formula, symmetry, system, theory, remark, result, observed
ScInF6, R-3, -, DFT-r2SCAN, -, density 3.72 g/cm^3; signed distance to the hull of all other phases (positive above) 1 meV per atom; atomization energy per atom 4.99 eV/atom, -
cubic In5Bi3O12, Ia-3d, -, r2SCANh, -, volume per atom 14.4 Å³ per atom, -
orthorhombic Ag2PdMg5, Pbam, -, DFT-r2SCAN, -, ΔEf -0.29 eV/atom, -
NbMo5, Cmmm, -, DFT-r2SCAN, -, lowest Γ-point phonon frequency excluding acoustic modes (imaginary reported as negative) 146.5 cm^-1, -
hexagonal Ga3RuNi2Sc3, P-62m, -, DFT-r2SCAN, -, size of the Ni NMR quadrupolar coupling CQ 28.2 MHz; highest nuclear quadrupole resonance frequency of nickel 14.1 MHz; principal EFG component Vzz at the Ru site 7.23 ×10²¹ V/m²; ηQ(Ru) 0.00; size of the Ru NMR quadrupolar coupling CQ 80.5 MHz; highest nuclear quadrupole resonance frequency of ruthenium 24.1 MHz, -
cubic niobium monocarbide, -, -, r2SCANh, -, single-crystal elastic constant C33 710 GPa; single-crystal elastic constant C44 190 GPa; single-crystal elastic constant C66 190 GPa, "C44 = 150 GPa (rock salt, single crystal)"
pyrochlore Lu2V2O7, Fd-3m, -, "r2SCAN+U, with HSE06's ε∞", -, highest Γ-point phonon frequency including LO–TO splitting 766 cm^-1; greatest of the three principal refractive indices 2.35, -
"Cmcm SrSn(111)/R-3 BaSnF6(11-20) contact, coincidence cell 3", -, -, r2SCAN+rVV10 with HSE06 band edges, this method failed a lab check: a barrier's change between two metals on one substrate, Schottky barrier height for electrons 0.271 eV; Schottky barrier height for holes 7.48 eV, -
Ti4Ru7Sb6, Im-3m, -, DFT-r2SCAN, -, shortest Ru–Sb distance 2.60 Å; shortest Ti–Ru distance 2.96 Å, -
Pnma NaMgF3(101) on C2/c BiVO4(010), -, -, r2SCAN+rVV10, -, work of separation W_sep 1.08 J m-2; d_min (film–substrate) 2.10 Å; interfacial dipole -0.226 eV, -
SrHfV2O8, C2/c, -, r2SCAN+U, -, density 4.53 g/cm^3; signed distance to the hull of all other phases (positive above) -2 meV per atom, -
rhombohedral BiLuMg2O6, R3, -, DFT-r2SCAN, -, GH 80.16 GPa; polycrystalline Young's modulus (Hill) 202.1 GPa; single-crystal elastic constant C11 264.1 GPa; single-crystal elastic constant C12 108.0 GPa; single-crystal elastic constant C13 81.53 GPa, -
monoclinic Pt5Pd5Hf2, C2/m, -, DFT-r2SCAN, -, CIE 1976 lightness 80; a* value 1; b* (CIELAB color) 0.00; C*ab 1, -
rhombohedral rubidium hexafluoroiridate(V), R-3m, -, r2SCAN+SOC, "may be wrong, to judge by measurements", magnetocrystalline anisotropy K -45.9 MJ/m³; magnetocrystalline anisotropy energy -37 meV per magnetic atom, -
tetragonal SnGeO2, P4/nmm, -1% uniaxial deformation along [100], rev-vdW-DF2, -, lowest Γ-point phonon frequency excluding acoustic modes (imaginary reported as negative) -26.69 cm^-1, -
triclinic In3GeP3F19Cl, P1, -, DFT-r2SCAN, -, density 3.31 g/cm^3; signed distance to the hull of all other phases (positive above) 58 meV per atom; atomization energy per atom 3.94 eV/atom, -
orthorhombic BiMgSr2Sb, Cmc2_1, n-type carriers, HSE06+SOC, -, "Seebeck coefficient (1e+18 cm⁻³ doping, 600 K) -467 μV/K; Seebeck coefficient (1e+19 cm⁻³ doping, 600 K) -272 μV/K; Seebeck coefficient (1e+20 cm⁻³ doping, 600 K) -108 μV/K", -
Gd4As3, I-43d, (211) surface, r2SCAN+rVV10, -, surface energy 1.23 J m-2, -
rhombohedral AlIn2Ca4, R-3m, -, DFT-r2SCAN, -, In 5s electron count per atom (filled states) 1.6; occupied In 5s band center relative to the Fermi level -5.27 eV; In 5p electron count per atom (filled states) 3.3; occupied In 5p band center relative to the Fermi level -1.12 eV; Al 3p electron count per atom (filled states) 2.5; occupied Al 3p band center relative to the Fermi level -1.70 eV, -
triclinic C20H11ClN2O3, P-1, -, r2SCAN+rVV10, -, average net Bader charge per C atom 0.23 e; average net Bader charge per H atom 0.16 e; average net Bader charge per O atom -1.16 e; average net Bader charge per N atom -1.32 e; average net Bader charge per Cl atom -0.28 e, -
orthorhombic potassium cadmium trichloride, Pnma, T/K = 300, r2SCAN+rVV10, -, phonon frequency below which 50% of the heat is carried for a grain size of 100 nm 41 cm^-1; phonon frequency below which 90% of the heat is carried for a grain size of 100 nm 114 cm^-1, -
tetragonal AlSnIr2Fe2Ti2, P-4m2, -3% uniaxial deformation along [110], DFT-HSE06, -, magnetic moment per atom 0.13 Bohr magnetons per atom, -
bixbyite-type bismuth(III) oxide, -, -, DFT-r2SCAN, -, volume per atom 17.1 Å³ per atom, Bi2O3 (P-421c): volume = 16.88 Å³/atom (diffraction)
monoclinic ZnK2P4O12, Cc, -, DFT-r2SCAN, signs depend on the cell's orientation, Pockels tensor component r33 -1.12 pm/V; Pockels tensor component r13 0.71 pm/V; Pockels tensor component r42 0.55 pm/V; Pockels tensor component r21 0.31 pm/V; Pockels tensor component r51 0.27 pm/V; Pockels tensor component r53 -0.25 pm/V, -
tetragonal GaNiAu2, I4/mmm, -, optB88-vdW, doubtful: it includes the strain energy of another functional's geometry, ΔEf 0.02 eV/atom, -
rhombohedral Cr4MgCu2S8, R-3m, -, DFT-r2SCAN, -, root-mean-square displacement of copper along the c axis at 298 K 0.076 Å; Cu RMS displacement ⊥ c at 298 K 0.137 Å; root-mean-square displacement of magnesium along the c axis at 298 K 0.073 Å; Mg RMS displacement ⊥ c at 298 K 0.108 Å; root-mean-square displacement of chromium along the c axis at 298 K 0.071 Å; Cr RMS displacement ⊥ c at 298 K 0.071 Å, -
TiAs, P-6m2, -3% biaxial strain in the (0001) plane, DFT (LDA), -, lowest Γ-point phonon frequency excluding acoustic modes (imaginary reported as negative) 250.7 cm^-1, -
tetragonal Ga6Zn2Rh7Co4Ge, P4/mmm, "double counting: fixed, bands: r2scan, kelvin: 600", "r2SCAN+DMFT at 600 K with a fixed double counting, paramagnetic", -, DMFT gap in the paramagnetic phase 0.0 eV; largest long-lived local moment along one axis in paramagnetic DMFT 0.91 μ_B; largest unscreened (instantaneous) local moment along one axis within DMFT 1.57 μ_B, -
ScNiP, Pnma, -, DFT-r2SCAN, -, shear modulus G 97.3 GPa; Young's modulus of elasticity 242 GPa; Poisson coefficient 0.24; density 5.39 g/cm^3; bulk modulus (K) 158 GPa; A^U 0.06, -
tetragonal CrFeCoO4, P4_1, -, r2SCAN+U, -, principal EFG component Vzz at the Co site 9.95 ×10²¹ V/m²; ηQ(Co) 0.68; size of the Co NMR quadrupolar coupling CQ 101 MHz; highest nuclear quadrupole resonance frequency of cobalt 20.6 MHz; principal EFG component Vzz at the Fe site -2.19 ×10²¹ V/m²; ηQ(Fe) 0.84, -
Ir5Pt, P4/mmm, -, DFT-r2SCAN, -, volume per atom 14.4 Å³ per atom, -
orthorhombic Zn3Mg8Sr3, Immm, -, DFT-r2SCAN, -, density of states at the Fermi energy 0.51 per eV per atom, -